{"compound": "NbRuO5", "space_group": "P-1, no. 2", "method": "r²SCAN+rVV10", "largest atomic moment [μB]": 1.06, "magnetisation [T]": 0.00, "lead of parallel spins over the best other order [meV per magnetic atom]": -166}
{"compound": "3R-NbS2", "space_group": "R3m, no. 160", "system": "strained +2.25% in shear between [11-20] and [1-100]", "method": "r²SCAN+D3(BJ)", "remark": "without LO-TO splitting", "highest zone-center phonon frequency [cm-1]": 392, "experiment": "unstrained NbS2 (3-layer polytype, R3m): highest zone-centre phonon = 450 cm⁻¹ (Raman spectroscopy)"}
{"compound": "Pm-3m FeCo(110) on R-3m Ba3As2O8(01-12)", "method": "r²SCAN+rVV10", "remark": "this method failed a lab check: work of separation", "work of separation [J/m²]": 0.870}
{"compound": "monoclinic HfO2", "space_group": "P21/c, no. 14", "system": "In_Hf", "method": "PBE0", "transition level above valence band (0/-1) [eV]": 0.95}
{"compound": "PuCuCs2Br6", "space_group": "C2/m, no. 12", "method": "r²SCAN+rVV10", "formation energy [eV/atom]": -1.7}
{"compound": "InCuY2S4", "space_group": "Cmcm, no. 63", "method": "r²SCAN with spin–orbit coupling", "remark": "The undoped crystal's own electrons and holes change the coefficient by 10 μV/K or more up to 10¹⁸ per cm³ at 900 K, and the second set's often at heavier doping and lower temperature too. Those values hang on the gap, and on giving electrons and holes the same relaxation time. r2SCAN usually makes a gap too narrow. HSE06 gives these bands a gap of 1.35 eV", "undoped conductivity over relaxation time (a, 600 K) [×10¹⁸ per Ω m s]": 0.0025, "undoped conductivity over relaxation time (a, 900 K) [×10¹⁸ per Ω m s]": 0.074, "undoped conductivity over relaxation time (b, 600 K) [×10¹⁸ per Ω m s]": 0.0013, "undoped conductivity over relaxation time (b, 900 K) [×10¹⁸ per Ω m s]": 0.032, "undoped conductivity over relaxation time (c, 600 K) [×10¹⁸ per Ω m s]": 0.00033, "undoped conductivity over relaxation time (c, 900 K) [×10¹⁸ per Ω m s]": 0.0079}
{"compound": "V2MnMg6O9", "space_group": "C2/m, no. 12", "method": "r²SCAN+U", "bulk modulus [GPa]": 169}
{"compound": "grumiplucite (HgBi2S4)", "method": "r²SCAN and r²SCAN+rVV10", "highest polar longitudinal frequency [cm-1]": 353}
{"compound": "NiMo8", "space_group": "I4/mmm, no. 139", "method": "r²SCAN+rVV10", "density of states within about 0.2 eV of the Fermi level [states/eV per atom]": 0.967}
{"compound": "I41/a CaWO4(112) on Fm-3m CaF2(111)", "method": "r²SCAN+rVV10", "work of separation [J/m²]": 0.93, "shortest distance across [Å]": 2.17, "interface dipole [eV]": -0.31}
{"compound": "CsHSe", "space_group": "P21/m", "method": "DFT-PBEsol", "volume [Å³/atom]": 32}
{"compound": "AgV(SO4)2", "space_group": "C2/m", "method": "r²SCAN+U", "mean phonon frequency (Ag) [cm-1]": 68, "mean phonon frequency (V) [cm-1]": 294, "mean phonon frequency (S) [cm-1]": 677, "mean phonon frequency (O) [cm-1]": 508}
{"compound": "amorphous 54HfO2–24.1Al2O3–21.9Sc2O3 (mol%)", "method": "r²SCAN+rVV10", "remark": "a learned potential made the glass", "electronic dielectric constant": 3.91, "static dielectric constant": 16.1}
{"compound": "NiY2Ge", "space_group": "Amm2, no. 38", "method": "hybrid DFT (HSE06)", "formation energy [eV/atom]": -0.8}
{"compound": "InAg2SrF8", "space_group": "P-1, no. 2", "method": "DFT (r2SCAN)", "calculated least direct gap [eV]": 0.17}
{"compound": "HfSrN2", "space_group": "P4/nmm, no. 129", "method": "PET-OMat-S (machine-learned potential)", "lowest optical phonon at the zone centre (negative if imaginary) [cm⁻¹]": 74.89, "mean lattice thermal conductivity at 300 K [W/(m K)]": 4.736, "lattice thermal conductivity across the c axis at 300 K [W/(m K)]": 5.046, "lattice thermal conductivity along the c axis at 300 K [W/(m K)]": 4.115, "mean lattice thermal conductivity at 300 K with a single isotope of each element [W/(m K)]": 4.746}
{"compound": "Ga3Nb3Ti7Sb3", "space_group": "P-62m, no. 189", "system": "Ga_Sb×, 32 atoms/cell", "method": "DFT (r2SCAN)", "density of states within about 0.4 eV of the Fermi level [states/eV per atom]": 0.786}
{"compound": "Zn2Al3CrO8", "space_group": "R-3m", "system": "at 300 K", "method": "r²SCAN+U", "median free path (heat carriers) [nm]": 130, "median speed (heat carriers) [km/s]": 4.4, "median lifetime (heat carriers) [ps]": 27}
{"compound": "SnPb3Te4", "space_group": "Pmn21, no. 31", "method": "r²SCAN+rVV10", "mean Bader basin volume (Pb) [Å³]": 31.9, "mean Bader basin volume (Sn) [Å³]": 33.1, "mean Bader basin volume (Te) [Å³]": 46.3}
{"compound": "CuSi2P3", "space_group": "Cc", "method": "r²SCAN shifted to the HSE06 gap", "refractive index at long wavelengths": 3.41, "electronic permittivity": 11.6, "refractive index at 589 nm": 4.23, "birefringence at long wavelengths": 0.108, "birefringence at 589 nm": 0.517, "onset of direct absorption at 1 per μm [eV]": 1.88}
{"compound": "Pt2ZrSr", "space_group": "P4/mmm, no. 123", "method": "DFT (r2SCAN)", "formation energy [eV/atom]": -1.0}
{"compound": "GaPd3Y4", "space_group": "Pmm2, no. 25", "method": "DFT (r2SCAN)", "elastic constant (C44) [GPa]": 36.0, "elastic constant (C55) [GPa]": 16.5, "elastic constant (C66) [GPa]": 42.5}
{"compound": "GaAuLa", "space_group": "C2/m, no. 12", "method": "DFT (r2SCAN)", "electrons per atom (filled shells, Ga 4s)": 1.2, "band centre from the Fermi level (filled shells, Ga 4s) [eV]": -6.32, "electrons per atom (filled shells, Ga 4p)": 2.3, "band centre from the Fermi level (filled shells, Ga 4p) [eV]": -2.21}
{"compound": "Y2NS", "space_group": "R3m, no. 160", "method": "DFT (r2SCAN)", "interband ε2 (3 eV)": 3.0, "interband ε2 (5 eV)": 7.8}